{"formula": "Au6Bi5 intermetallic", "sg": "Cmmm", "xc": "r²SCAN", "plasma frequency [eV]": 6.13, "rms Fermi velocity [×10⁵ m/s]": 9.34, "resistivity times mean free path [×10⁻¹⁶ Ω m²]": 12.9, "lowest plasma frequency [eV]": 5.01, "highest plasma frequency [eV]": 6.87, "resistivity times mean free path along best axis [×10⁻¹⁶ Ω m²]": 10.6}
{"formula": "Ca6Cu2Al", "sg": "Immm", "xc": "r²SCAN", "plasma frequency [eV]": 2.26, "rms Fermi velocity [×10⁵ m/s]": 2.99, "resistivity times mean free path [×10⁻¹⁶ Ω m²]": 32.9, "lowest plasma frequency [eV]": 1.69, "highest plasma frequency [eV]": 2.98, "resistivity times mean free path along best axis [×10⁻¹⁶ Ω m²]": 21.3}
{"formula": "V6PdPt", "sg": "Pm-3", "xc": "r²SCAN", "plasma frequency [eV]": 2.51, "rms Fermi velocity [×10⁵ m/s]": 1.84, "resistivity times mean free path [×10⁻¹⁶ Ω m²]": 15.8}
{"formula": "Sb3TeSe6", "sg": "P21/m", "xc": "r2SCAN+rVV10", "plasma frequency [eV]": 1.77, "rms Fermi velocity [×10⁵ m/s]": 6.27, "resistivity times mean free path [×10⁻¹⁶ Ω m²]": 113, "lowest plasma frequency [eV]": 0.26, "highest plasma frequency [eV]": 3.02, "resistivity times mean free path along best axis [×10⁻¹⁶ Ω m²]": 40.8}
{"formula": "NbIrGa intermetallic", "sg": "P-62m", "xc": "r²SCAN", "plasma frequency [eV]": 3.46, "rms Fermi velocity [×10⁵ m/s]": 4.33, "resistivity times mean free path [×10⁻¹⁶ Ω m²]": 18.9, "lowest plasma frequency [eV]": 2.63, "highest plasma frequency [eV]": 4.71, "resistivity times mean free path along best axis [×10⁻¹⁶ Ω m²]": 10.5}
{"formula": "D024 ZrPd3", "xc": "r²SCAN", "plasma frequency [eV]": 2.94, "rms Fermi velocity [×10⁵ m/s]": 5.21, "resistivity times mean free path [×10⁻¹⁶ Ω m²]": 33.8, "lowest plasma frequency [eV]": 2.78, "highest plasma frequency [eV]": 3.24, "resistivity times mean free path along best axis [×10⁻¹⁶ Ω m²]": 24.7}
{"formula": "Zr2Au3 intermetallic", "sg": "P4/nmm", "xc": "r²SCAN", "plasma frequency [eV]": 3.00, "rms Fermi velocity [×10⁵ m/s]": 4.00, "resistivity times mean free path [×10⁻¹⁶ Ω m²]": 24.3, "lowest plasma frequency [eV]": 1.63, "highest plasma frequency [eV]": 3.49, "resistivity times mean free path along best axis [×10⁻¹⁶ Ω m²]": 17.9}
{"formula": "Sc5SiS4", "sg": "I4/m", "xc": "r²SCAN", "plasma frequency [eV]": 4.67, "rms Fermi velocity [×10⁵ m/s]": 6.14, "resistivity times mean free path [×10⁻¹⁶ Ω m²]": 14.8, "lowest plasma frequency [eV]": 4.40, "highest plasma frequency [eV]": 5.17, "resistivity times mean free path along best axis [×10⁻¹⁶ Ω m²]": 12.1}
{"formula": "LaMg16Al12", "sg": "I-43m", "xc": "r²SCAN", "plasma frequency [eV]": 3.86, "rms Fermi velocity [×10⁵ m/s]": 5.76, "resistivity times mean free path [×10⁻¹⁶ Ω m²]": 21.1}
{"formula": "Ni3RhS6 (nickel rhodium sulfide)", "sg": "R3", "xc": "r²SCAN", "plasma frequency [eV]": 1.41, "rms Fermi velocity [×10⁵ m/s]": 2.31, "resistivity times mean free path [×10⁻¹⁶ Ω m²]": 64.5, "lowest plasma frequency [eV]": 1.35, "highest plasma frequency [eV]": 1.51, "resistivity times mean free path along best axis [×10⁻¹⁶ Ω m²]": 59.9}
{"formula": "SrPtSb (strontium platinum antimonide)", "sg": "P-6m2", "xc": "r2SCAN+rVV10", "plasma frequency [eV]": 4.59, "rms Fermi velocity [×10⁵ m/s]": 6.10, "resistivity times mean free path [×10⁻¹⁶ Ω m²]": 17.9, "lowest plasma frequency [eV]": 0.90, "highest plasma frequency [eV]": 5.58, "resistivity times mean free path along best axis [×10⁻¹⁶ Ω m²]": 12.3}
{"formula": "LaZr4Se8 (lanthanum zirconium selenide)", "sg": "R-3m", "xc": "r2SCAN+rVV10", "plasma frequency [eV]": 3.13, "rms Fermi velocity [×10⁵ m/s]": 5.47, "resistivity times mean free path [×10⁻¹⁶ Ω m²]": 28.5, "lowest plasma frequency [eV]": 1.24, "highest plasma frequency [eV]": 3.73, "resistivity times mean free path along best axis [×10⁻¹⁶ Ω m²]": 20.1}
{"formula": "Co8In intermetallic", "sg": "I4/mmm", "xc": "r²SCAN", "plasma frequency [eV]": 5.36, "rms Fermi velocity [×10⁵ m/s]": 4.78, "resistivity times mean free path [×10⁻¹⁶ Ω m²]": 11.1, "lowest plasma frequency [eV]": 4.94, "highest plasma frequency [eV]": 6.10, "resistivity times mean free path along best axis [×10⁻¹⁶ Ω m²]": 7.01}
{"formula": "Ba2Pt2In intermetallic", "sg": "C2/c", "xc": "r²SCAN", "plasma frequency [eV]": 1.81, "rms Fermi velocity [×10⁵ m/s]": 3.52, "resistivity times mean free path [×10⁻¹⁶ Ω m²]": 58.3, "lowest plasma frequency [eV]": 1.49, "highest plasma frequency [eV]": 2.19, "resistivity times mean free path along best axis [×10⁻¹⁶ Ω m²]": 42.9}
{"formula": "Ba2Au3AlGe4 (barium gold aluminum germanide)", "sg": "P-4m2", "xc": "r²SCAN", "plasma frequency [eV]": 4.13, "rms Fermi velocity [×10⁵ m/s]": 6.49, "resistivity times mean free path [×10⁻¹⁶ Ω m²]": 20.3, "lowest plasma frequency [eV]": 2.31, "highest plasma frequency [eV]": 4.79, "resistivity times mean free path along best axis [×10⁻¹⁶ Ω m²]": 15.5}
{"formula": "ZrTiCuIn intermetallic", "sg": "P4mm", "xc": "r²SCAN", "plasma frequency [eV]": 2.48, "rms Fermi velocity [×10⁵ m/s]": 3.01, "resistivity times mean free path [×10⁻¹⁶ Ω m²]": 25.1, "lowest plasma frequency [eV]": 1.61, "highest plasma frequency [eV]": 2.81, "resistivity times mean free path along best axis [×10⁻¹⁶ Ω m²]": 19.3}
{"formula": "Ca2NiCuSn4 intermetallic", "sg": "Amm2", "xc": "r²SCAN", "plasma frequency [eV]": 4.39, "rms Fermi velocity [×10⁵ m/s]": 7.01, "resistivity times mean free path [×10⁻¹⁶ Ω m²]": 18.5, "lowest plasma frequency [eV]": 3.41, "highest plasma frequency [eV]": 4.87, "resistivity times mean free path along best axis [×10⁻¹⁶ Ω m²]": 14.6}
{"formula": "Ti5Ge2Sb", "sg": "I4/mcm", "xc": "r²SCAN", "plasma frequency [eV]": 2.44, "rms Fermi velocity [×10⁵ m/s]": 1.97, "resistivity times mean free path [×10⁻¹⁶ Ω m²]": 17.6, "lowest plasma frequency [eV]": 2.29, "highest plasma frequency [eV]": 2.51, "resistivity times mean free path along best axis [×10⁻¹⁶ Ω m²]": 16.8}
{"formula": "Cu8Au4In intermetallic", "sg": "Pmm2", "xc": "r²SCAN", "plasma frequency [eV]": 6.46, "rms Fermi velocity [×10⁵ m/s]": 8.78, "resistivity times mean free path [×10⁻¹⁶ Ω m²]": 10.8, "lowest plasma frequency [eV]": 5.47, "highest plasma frequency [eV]": 7.09, "resistivity times mean free path along best axis [×10⁻¹⁶ Ω m²]": 8.46}
{"formula": "Ca2Pd3Pt", "sg": "R-3m", "xc": "r²SCAN", "plasma frequency [eV]": 4.00, "rms Fermi velocity [×10⁵ m/s]": 4.43, "resistivity times mean free path [×10⁻¹⁶ Ω m²]": 14.6, "lowest plasma frequency [eV]": 3.67, "highest plasma frequency [eV]": 4.60, "resistivity times mean free path along best axis [×10⁻¹⁶ Ω m²]": 11.3}
{"formula": "UNpSbN2", "sg": "I4mm", "xc": "r²SCAN", "plasma frequency [eV]": 0.58, "rms Fermi velocity [×10⁵ m/s]": 1.88, "resistivity times mean free path [×10⁻¹⁶ Ω m²]": 311, "lowest plasma frequency [eV]": 0.16, "highest plasma frequency [eV]": 0.70, "resistivity times mean free path along best axis [×10⁻¹⁶ Ω m²]": 214}
{"formula": "Sc4IrGa3", "sg": "Pmm2", "xc": "r²SCAN", "plasma frequency [eV]": 3.22, "rms Fermi velocity [×10⁵ m/s]": 3.45, "resistivity times mean free path [×10⁻¹⁶ Ω m²]": 18.7, "lowest plasma frequency [eV]": 1.48, "highest plasma frequency [eV]": 4.71, "resistivity times mean free path along best axis [×10⁻¹⁶ Ω m²]": 9.99}
{"formula": "TiNb6Mo3", "sg": "P21/m", "xc": "r²SCAN", "plasma frequency [eV]": 4.23, "rms Fermi velocity [×10⁵ m/s]": 3.54, "resistivity times mean free path [×10⁻¹⁶ Ω m²]": 11.1, "lowest plasma frequency [eV]": 4.09, "highest plasma frequency [eV]": 4.35, "resistivity times mean free path along best axis [×10⁻¹⁶ Ω m²]": 10.5}
{"formula": "Zn2Ga intermetallic", "sg": "Fd-3m", "xc": "r²SCAN", "plasma frequency [eV]": 10.13, "rms Fermi velocity [×10⁵ m/s]": 14.5, "resistivity times mean free path [×10⁻¹⁶ Ω m²]": 7.27}
{"formula": "LaAlSi (lanthanum aluminum silicide)", "sg": "I-4m2", "xc": "r²SCAN", "plasma frequency [eV]": 1.77, "rms Fermi velocity [×10⁵ m/s]": 4.10, "resistivity times mean free path [×10⁻¹⁶ Ω m²]": 70.3, "lowest plasma frequency [eV]": 1.72, "highest plasma frequency [eV]": 1.79, "resistivity times mean free path along best axis [×10⁻¹⁶ Ω m²]": 66.8, "observed": "LaAlSi (I41md): plasma energy 1.49 eV (single crystal, 295 K, infrared reflectivity)"}
{"formula": "Na2Eu2Ti3O10 (sodium europium titanium oxide)", "sg": "I4/mmm", "xc": "r²SCAN", "plasma frequency [eV]": 0.75, "rms Fermi velocity [×10⁵ m/s]": 0.81, "resistivity times mean free path [×10⁻¹⁶ Ω m²]": 94.0, "lowest plasma frequency [eV]": 0.05, "highest plasma frequency [eV]": 0.91, "resistivity times mean free path along best axis [×10⁻¹⁶ Ω m²]": 62.7}
{"formula": "Y2Co2B2CN", "sg": "P4mm", "xc": "r²SCAN", "plasma frequency [eV]": 2.86, "rms Fermi velocity [×10⁵ m/s]": 2.93, "resistivity times mean free path [×10⁻¹⁶ Ω m²]": 19.0, "lowest plasma frequency [eV]": 1.74, "highest plasma frequency [eV]": 3.27, "resistivity times mean free path along best axis [×10⁻¹⁶ Ω m²]": 14.2}
{"formula": "Nb4GeC2As", "sg": "P-6m2", "xc": "r²SCAN", "plasma frequency [eV]": 4.30, "rms Fermi velocity [×10⁵ m/s]": 5.44, "resistivity times mean free path [×10⁻¹⁶ Ω m²]": 15.6, "lowest plasma frequency [eV]": 4.07, "highest plasma frequency [eV]": 4.73, "resistivity times mean free path along best axis [×10⁻¹⁶ Ω m²]": 12.5}
{"formula": "Tb5S7 (terbium sulfide)", "sg": "C2/m", "xc": "r²SCAN", "plasma frequency [eV]": 2.19, "rms Fermi velocity [×10⁵ m/s]": 6.15, "resistivity times mean free path [×10⁻¹⁶ Ω m²]": 64.6, "lowest plasma frequency [eV]": 0.97, "highest plasma frequency [eV]": 3.33, "resistivity times mean free path along best axis [×10⁻¹⁶ Ω m²]": 28.8}
{"formula": "Mn2RuAl intermetallic", "sg": "F-43m", "xc": "r²SCAN", "plasma frequency [eV]": 3.73, "rms Fermi velocity [×10⁵ m/s]": 4.71, "resistivity times mean free path [×10⁻¹⁶ Ω m²]": 16.9}
{"formula": "LaRuGa3 intermetallic", "sg": "Pm-3m", "xc": "r²SCAN", "plasma frequency [eV]": 2.96, "rms Fermi velocity [×10⁵ m/s]": 3.52, "resistivity times mean free path [×10⁻¹⁶ Ω m²]": 23.5, "spin polarisation of current [%]": 0.0}
{"formula": "Ca3Y2Mg4 intermetallic", "sg": "P-3m1", "xc": "r²SCAN", "plasma frequency [eV]": 2.95, "rms Fermi velocity [×10⁵ m/s]": 3.36, "resistivity times mean free path [×10⁻¹⁶ Ω m²]": 20.5, "lowest plasma frequency [eV]": 2.83, "highest plasma frequency [eV]": 3.00, "resistivity times mean free path along best axis [×10⁻¹⁶ Ω m²]": 20.0}